First-principles data

r2SCAN+U run on tetragonal K2NaMnF6 in I4/mmm, No. 139 finished: theoretical minimum direct band gap = 1.73 eV
HSE06+D3 run on orthorhombic CaBiO2Cl in Pnma, No. 62 finished: theoretical minimum direct band gap = 4.84 eV, density ρ = 5.43 g/cc, energy relative to the most stable decomposition products = 46 meV atom⁻¹
HSE06 run on rhombohedral AuIrS2 in R-3m, No. 166 finished: theoretical minimum direct band gap = 2.56 eV, density ρ = 9.80 g/cc
HSE06 run on monoclinic PrMo2SbO9 in C2/c, No. 15 (remark: 4f levels left out) finished: theoretical minimum direct band gap = 4.34 eV, theoretical energy gap including spin-orbit interaction = 4.29 eV, theoretical minimum direct band gap with spin-orbit coupling = 4.33 eV
r2SCAN+rVV10 run on orthorhombic C8H18ClLiN2O4 in Fdd2, No. 43 finished: theoretical minimum direct band gap = 5.13 eV
HSE06 run on VO2(IO3) in Cc finished: theoretical minimum direct band gap = 3.33 eV, theoretical energy gap including spin-orbit interaction = 3.33 eV, theoretical minimum direct band gap with spin-orbit coupling = 3.33 eV
GW (G0W0 from r2SCAN) run on GaAl3N4 in Pm finished: theoretical minimum direct band gap = 5.53 eV, quasiparticle weight at the valence band maximum = 0.80, Z factor at the conduction band edge = 0.83, theoretical energy gap including spin-orbit interaction = 5.52 eV, theoretical minimum direct band gap with spin-orbit coupling = 5.52 eV; vs experiment: Al0.75Ga0.25N (alloy, wurtzite, P63mc): band gap = 5.25 eV (film, 300 K, deep-UV photoluminescence)
HSE06 run on hexagonal strontium metaantimonate in P6_3/mcm, No. 193 finished: theoretical minimum direct band gap = 5.08 eV, theoretical energy gap including spin-orbit interaction = 4.69 eV, theoretical minimum direct band gap with spin-orbit coupling = 5.08 eV; vs experiment: SrSb2O6 (P-31m): band gap = 5.0 eV (powder, optical)